Benchmark for Zr2BS MAX phase

Thermal expansion at 300 K. Calculations give 7 10⁻⁶/K with PBEsol, fully quasi-harmonic and 6.8 10⁻⁶/K with PBEsol, quasi-harmonic to first order. In the lab it is 7.64 10⁻⁶/K (polycrystal, 99.03% dense, 295 to 1473 K).

Heat capacity at 300 K. Calculations give 85.2 J/(K mol Zr2BS) with PBEsol, quasi-harmonic to first order, at constant pressure. In the lab it is 87.88 J/(mol K) (heat capacity, polycrystal, 99.03% dense, 295 K).

Lattice constant a. Calculations give 3.521 Å with r2SCAN meta-GGA. In the lab it is 3.5 Å (293 K, powder XRD).

Lattice constant c. Calculations give 12.33 Å with r2SCAN meta-GGA. Measurements give 12.271 Å (293 K, powder XRD).